Ba2Ho(BO3)2Cl (No. 11) by r2SCAN meta-GGA -> mean phonon frequency (Ba) 96 cm-1, mean phonon frequency (Ho) 144 cm-1, mean phonon frequency (B) 901 cm-1, mean phonon frequency (O) 464 cm-1, mean phonon frequency (Cl) 125 cm-1
RbNaMnCl4 (No. 11) by r2SCAN+U+rVV10 -> net magnetic moment 0.00 μB per atom
Ti3V3C4Si2 (No. 156) by PET-OMAD-S (machine-learned potential) -> formation energy -0.77 eV per atom
Tm3Au3Sb4 (No. 220), T/K = 600 by r2SCAN meta-GGA -> cubic forces at classical thermal displacements percent of harmonic 28, four phonon percent of heat carrying phonons scattering 10, tunnelling percent of conductivity 21
AlB3N4 (No. 44) by rev-vdW-DF2 -> calculated band gap 2.29 eV
HfS2 (hafnium(IV) sulfide) (No. 166) by vdW-DF (remark: without LO-TO splitting) -> highest zone-center phonon frequency 321 cm⁻¹ [experiment: HfS2 (P-3m1): highest zone-centre phonon 338 cm⁻¹ (Raman at room temperature)]
Mg2ScNbN4 (No. 10), n-type carriers by r2SCAN with spin–orbit coupling (remark: The undoped crystal's own electrons and holes change the coefficient by 10 μV/K or more up to 10¹⁸ per cm³ at 600 K and up to 10¹⁹ at 900 K, and the second set's often at heavier doping and lower temperature too. Those values hang on the gap, and on giving electrons and holes the same relaxation time. r2SCAN usually makes a gap too narrow. HSE06 gives these bands a gap of 1.08 eV) -> highest power factor over relaxation time (with a coefficient of at least 100 microvolt per K, 300 K) 3.2 ×10¹⁰ W/(m K² s), highest power factor over relaxation time (with a coefficient of at least 100 microvolt per K, 600 K) 11 ×10¹⁰ W/(m K² s), highest power factor over relaxation time (with a coefficient of at least 100 microvolt per K, 900 K) 24 ×10¹⁰ W/(m K² s)
B4PAsSb2 (No. 160), (11-20) slab, slab thickness = 3.5 Å by HISS -> surface electron affinity 3.78 eV
α-tin(II) oxide, pair made of a K dopant on a Sn site and a K dopant on a Sn site by r2SCAN meta-GGA -> binding energy (positive if they attract) (K_Sn(-1) + K_Sn(-1) → K_Sn–K_Sn(-2)) -0.23 eV
Pd3Se2 (C2/c) by r2SCAN meta-GGA (remark: elastically unstable) -> elastic constant (C44) 2.7 GPa, elastic constant (C55) 9.9 GPa, elastic constant (C66) 31.6 GPa, elastic constant (C15) 3.2 GPa, elastic constant (C25) -4.4 GPa, elastic constant (C35) -15.0 GPa
TiNb3Mn4 (No. 123) by r2SCAN meta-GGA -> resistivity times mean free path along worst axis 13.3 ×10⁻¹⁶ Ω m²
Ta3Pd (No. 65) by HSE06 hybrid DFT -> lowest optical phonon at the zone centre (negative if imaginary) 54.07 cm⁻¹
NaMnSb2 (P4/nmm) by DFT (PBEsol) -> density of states within about 0.2 eV of the Fermi level 0.642 states/eV per atom, largest spin moment on one atom 3.320 μB
amorphous Hf0.3333O0.6667, interstitial Pt, site-averaged by HSE06 hybrid DFT (remark: this method failed its lab check; a learned potential made the glass) -> transition level above valence band (+4/+3) 1.22 eV, transition level below conduction band (+4/+3) 4.40 eV, transition level above valence band (+3/+2) 1.15 eV, transition level below conduction band (+3/+2) 4.46 eV, transition level above valence band (+2/+1) 2.90 eV, transition level below conduction band (+2/+1) 2.71 eV
CuMg6CoO8 (No. 123) by r2SCAN+U -> absorption of a small sphere in water (400 to 700 nm) 5.2 μm²/μm³, absorption of a small sphere in water (700 to 1350 nm) 9.7 μm²/μm³
YFeGe2O7 (C2/m) by r2SCAN+U -> electron density of states mass 28 m_e, effective density of conduction states at 300 K 3.7e+21 per cm³, distance to the next conduction band of its spin 0.00 eV, hole mass 12 m_e, hole density of states mass 10 m_e, effective density of valence states at 300 K 7.9e+20 per cm³
Hf2MnRu (Fm-3m) by r2SCAN meta-GGA -> net magnetic moment 0.29 μB per atom
Pd4Cu3In2 (C2/m), (010) surface, 4.0 Å film by r2SCAN meta-GGA -> mean distance to the nearest neighbour 2.602 Å, distance between the film's outermost nuclei 2.471 Å, shortest distance between two atoms 2.487 Å
Ca5Rh2Sn (No. 140) by r2SCAN meta-GGA -> plasma frequency 1.51 eV, rms Fermi velocity 2.49 ×10⁵ m/s, resistivity times mean free path 61.4 ×10⁻¹⁶ Ω m², lowest plasma frequency 0.96 eV, highest plasma frequency 1.72 eV, resistivity times mean free path along best axis 47.0 ×10⁻¹⁶ Ω m²
ZnInGaO4 (IGZO) (No. 160), Mn dopant on a Zn site by DD-RSH-CAM -> transition level above valence band (+3/+2) 0.45 eV, transition level below conduction band (+3/+2) 4.02 eV, transition level above valence band (+2/+1) 0.83 eV, transition level above valence band (+1/0) 2.54 eV, transition level below conduction band (+1/0) 1.93 eV
ordered Sn0.375Si0.125Ge0.5 (No. 8), external pressure of 1.5 GPa by DFT (PBEsol) -> lowest optical phonon at the zone centre (negative if imaginary) 26.08 cm⁻¹
LiNiPaSe3 (No. 11) by r2SCAN meta-GGA -> energy above hull 28 meV/atom, cohesive energy 4.60 eV/atom, density 7.05 g/cm³, formation energy with spin-orbit coupling -1.249 eV/atom
CaVAs2O7 (No. 14) by r2SCAN+U -> largest spin moment within a sphere 0.71 μB, best other order less best altermagnet -0.6 meV per magnetic atom
amorphous Al74P16Si10 oxide by r2SCAN meta-GGA (remark: a learned potential made the glass) -> static dielectric constant 6.651
Ba2RhN (No. 123) by HSE06 hybrid DFT -> calculated band gap 0.00 eV
Ba3SiO5 (tribarium silicate) (No. 140), self-trapped hole (STH) by r2SCAN meta-GGA -> trapping energy 0.50 eV
Mg3WN3 (Cmcm) by DFT-LDA -> density of states within about 0.4 eV of the Fermi level 0.092 states/eV per atom
Mg2Pd3Sn2 (No. 160) by r2SCAN meta-GGA (remark: metallic, and in good metals electrons carry most of the heat) -> electronic thermal conductivity by Wiedemann Franz at 300 K 58 W/(m K), bulk over shear modulus 2.78, longitudinal sound speed 4.42 km/s, transverse sound speed 2.18 km/s, mean sound speed 2.45 km/s, Debye temperature 276 K, minimum lattice thermal conductivity 0.70 W/(m K)
Co2MnO6 (No. 64) by HSE06 hybrid DFT -> calculated least direct gap 2.46 eV
Ba3SeS2 (No. 164), n-type carriers by HSE06 with spin–orbit coupling -> Seebeck coefficient at 600 K (doping 1e+18 per cm³) -588 μV/K, Seebeck coefficient at 600 K (doping 1e+19 per cm³) -391 μV/K, Seebeck coefficient at 600 K (doping 1e+20 per cm³) -201 μV/K, Seebeck coefficient at 600 K (doping 1e+21 per cm³) -63 μV/K
Hf3CoIn (No. 11) by r2SCAN meta-GGA -> states at the Fermi level 0.70 per eV per atom
ScVRh2 (No. 225) by r2SCAN meta-GGA -> formation energy -0.64 eV per atom